Simulation summary

GdSiPN4 (space group I-4, #82) | r2SCAN+U ΔSCF, scaled to measurement | estimated energy of Ce³⁺'s lowest 4f-5d absorption: 3.00 eV
Li2CaMg4Al2N6 (space group P-1) | PBEsol ΔSCF, scaled to measurement | estimated energy of Ce³⁺'s lowest 4f-5d absorption: 1.95 eV
CaNaPO4 (space group Pnma, #62) | PBEsol ΔSCF, scaled to measurement | estimated energy of Ce³⁺'s lowest 4f-5d absorption: 3.63 eV
ZnSrBaS3 (space group Pnma, #62) | PBEsol ΔSCF, scaled to measurement | estimated energy of Ce³⁺'s lowest 4f-5d absorption: 3.09 eV